Calculated properties

CePt (space group Pm-3m) / PET-OMat-S (machine-learned potential) / average volume per atom: 23 Å3/atom; vs experiment: CePt (Cmcm): volume 23.78 Å³/atom (diffraction)
Pt₂B₃ (space group #194) / PBEsol / average volume per atom: 10 Å3/atom
CuUCl₆ (space group #12) / r2SCAN+rVV10 / average volume per atom: 25 Å3/atom
TmPdSn (space group #189) / r2SCAN / average volume per atom: 21 Å3/atom
LaCuSnS₃ (space group #62) / r2SCAN / average volume per atom: 22 Å3/atom
NbPtS₂Te₂ (space group #10) / rev-vdW-DF2 / average volume per atom: 22 Å3/atom
SrReO₄ (space group #60) / r2SCAN / average volume per atom: 15 Å3/atom
HfCr2TiN2 (space group Pm) / r2SCAN (remark: doubtful) / average volume per atom: 12 Å3/atom
InAlP₂ (space group #115), +3% [001] uniaxial strain / MACE-MPA-0 (machine-learned potential) / average volume per atom: 24 Å3/atom
AlBP₂ (space group #115) / r2SCAN+D3(BJ)-ATM / average volume per atom: 16 Å3/atom
SmAuGe (space group #186) / r2SCAN / average volume per atom: 22 Å3/atom
Sr₂Li₂HfSe₅ (space group #12) / HSE06 / average volume per atom: 24 Å3/atom